{"formula": "CsLa2CuSe6", "sg": "C2/c", "xc": "DFT-HSE06", "calculated Eg [eV]": 1.38}
{"formula": "alpha-Zr", "sg": "P63/mmc", "case": "at 4 GPa", "xc": "PET-OMAD-S (machine-learned potential)", "frequency of the lowest Γ-point optical mode (negative values denote imaginary frequencies) [cm⁻¹]": 59.01}
{"formula": "LiZnFeF6", "sg": "P42nm", "xc": "r2SCAN+U", "density [g/cm³]": 4.05, "energy above the convex hull of competing phases [meV atom⁻¹]": -11}
{"formula": "BiSb", "sg": "Amm2", "xc": "vdW-DF-cx", "net magnetic moment μ [μB per atom]": 0.00}
{"formula": "W2GeSi3", "sg": "P4mm", "xc": "DFT-r2SCAN", "electrical resistivity at 300 K [μΩ cm]": 12.3}
{"formula": "KLaS2", "sg": "R-3m", "xc": "DFT-PBEsol", "frequency of the lowest Γ-point optical mode (negative values denote imaginary frequencies) [cm⁻¹]": 95.10, "κl,avg (300 K) [W/(m K)]": 3.637, "κL (⊥ c, 300 K) [W/(m K)]": 4.516, "κL along the c axis at 300 K [W/(m K)]": 1.877, "κl,avg (300 K, no isotope scattering) [W/(m K)]": 3.655}
{"formula": "Ag2BiInTe4", "sg": "I-42m", "xc": "r2SCAN+rVV10", "static dielectric constant κ": 18.2}
{"formula": "Heusler Ru2FeSi", "xc": "r2SCAN+rVV10", "E_f [eV per atom]": -0.46}
{"formula": "BaPtAl", "sg": "P213", "xc": "DFT-r2SCAN", "E_f [eV per atom]": -0.92}
{"formula": "breithauptite (NiSb)", "xc": "DFT-r2SCAN", "atomic volume [A^3/atom]": 17.1, "measured": "volume 17.28 Å³/atom (diffraction)"}
{"formula": "InGaSe2", "sg": "R3m", "case": "sheet, 1 layer", "xc": "BLYP+D3(BJ)", "cleaving energy [J/m^2]": 0.60}
{"formula": "rocksalt TlBr", "xc": "PET-OMAD-S (machine-learned potential)", "GH [GPa]": 6.70, "isotropic Young's modulus in the Voigt–Reuss–Hill (VRH) scheme [GPa]": 18.24, "c11 [GPa]": 49.32, "c12 [GPa]": 8.20, "c44 [GPa]": 2.41, "ν (Hill average)": 0.361, "measured": "TlBr (Pm-3m): shear modulus 8.7 GPa, Young's modulus 24 GPa, Poisson's ratio 0.33"}
{"formula": "CsSCN", "sg": "Pnma", "xc": "DFT-r2SCAN", "atomic volume [A^3/atom]": 26.7, "measured": "volume 26.31 Å³/atom (diffraction)"}
{"formula": "half-Heusler LiAlSi", "xc": "DFT-r2SCAN", "atomic volume [A^3/atom]": 17.3, "measured": "volume 17.38 Å³/atom (diffraction)"}
{"formula": "B2PSb", "sg": "R3m", "xc": "HSE06@PBE", "calculated Eg [eV]": 0.94}
{"formula": "Ca(OH)2·5H2O", "sg": "P1", "xc": "r2SCAN+D3", "density [g/cm³]": 1.90, "energy above the convex hull of competing phases [meV atom⁻¹]": 23}
{"formula": "LiIrS2", "sg": "R-3m", "xc": "DFT-r2SCAN", "atomic volume [A^3/atom]": 16.1}
{"formula": "V2IBr3", "sg": "Pc", "xc": "DFT-r2SCAN", "energy above the convex hull of competing phases [meV atom⁻¹]": 104}
{"formula": "2H-ScCuO2", "xc": "DFT (LDA)", "atomic volume [A^3/atom]": 12.1, "measured": "volume 12.78 Å³/atom (200 K, diffraction)"}
{"formula": "NaCu4GaO4", "sg": "I41/a", "xc": "DFT-HSE06", "calculated Eg (direct) [eV]": 2.90}
{"formula": "Sc3MgAu2In3", "sg": "P-62m", "case": "no spin", "xc": "DFT-r2SCAN", "density [g/cm³]": 7.99, "E_coh per atom [eV per atom]": 3.68, "D(EF) [per eV per atom]": 0.571}
{"formula": "HfWSi", "sg": "P3m1", "xc": "DFT-PBEsol", "Debye temperature from elastic constants [K]": 223.9}
{"formula": "6H-SiC", "sg": "P63mc", "case": "+2.4% biaxial strain in the (11-20) plane", "xc": "HSE06@PBE", "calculated direct band gap [eV]": 4.023, "measured": "unstrained SiC (cubic, F-43m): smallest direct gap 6.0 eV (300 K)"}
{"formula": "Cd2SSe", "sg": "P3m1", "xc": "DFT-PBEsol", "frequency of the lowest Γ-point optical mode (negative values denote imaginary frequencies) [cm⁻¹]": 37.12, "κl,avg (300 K) [W/(m K)]": 7.849, "κL (⊥ c, 300 K) [W/(m K)]": 7.933, "κL along the c axis at 300 K [W/(m K)]": 7.682, "κl,avg (300 K, no isotope scattering) [W/(m K)]": 8.079}
{"formula": "ThRuSi3", "sg": "I4mm", "xc": "DFT-r2SCAN", "density [g/cm³]": 7.83, "energy above the convex hull of competing phases [meV atom⁻¹]": -30, "E_coh per atom [eV per atom]": 6.00, "D(EF) [per eV per atom]": 0.32}
{"formula": "LiCaAs", "sg": "Pnma", "xc": "r2SCAN+rVV10", "static dielectric constant κ": 16.2}
{"formula": "Ba2AuScO4", "sg": "P4/mmm", "xc": "DFT-r2SCAN", "E_f [eV per atom]": -2.77}
{"formula": "TaNbRu2Sb2", "sg": "P-4m2", "xc": "PET-OMAD-S (machine-learned potential)", "transverse sound velocity vt of the polycrystalline aggregate [km/s]": 2.399, "Debye temperature from elastic constants [K]": 300.2}
{"formula": "BaGa2PH2", "sg": "Cm", "xc": "DFT-r2SCAN", "calculated EP at the smallest direct gap [eV]": 5.66, "calculated absorption onset relative to the band gap [eV]": 0.04}
{"formula": "KMnCl4", "sg": "R-3", "xc": "r2SCAN+U", "maximum local magnetic moment [μ_B]": 3.78, "magnetisation μ0M [T]": 0.28, "energy gain of the FM state over the most stable alternative spin configuration [meV per magnetic atom]": 18}
{"formula": "ZrBeSi", "sg": "P-6m2", "xc": "DFT-r2SCAN", "phonon-limited resistivity at 300 K along the most conductive direction (r2SCAN) [μΩ cm]": 12.93, "resistivity anisotropy ρ_max/ρ_min (r2SCAN)": 1.13, "r2SCAN electron-phonon resistivity at 77 K in the Ziman approximation [μΩ cm]": 1.16, "phonon-limited temperature coefficient of resistivity α (300 K) [% per K]": 0.437, "τ_Drude (300 K, r2SCAN) [fs]": 63.9, "intraband plasma energy at the r2SCAN level [eV]": 2.34}
{"formula": "rock-salt PbTe", "sg": "Fm-3m", "xc": "DFT-PBEsol", "lattice parameter a [angstrom]": 6.442, "density [g/cm³]": 8.317, "mean nearest-neighbour distance [angstrom]": 3.221, "shortest Pb nearest-neighbour distance [angstrom]": 3.221, "longest Pb–X distance (X = first-shell neighbor) [angstrom]": 3.221, "measured": "a = 6.46 Å (single crystal, 300 K), density 8.16 g/cm³ (given as specific gravity)"}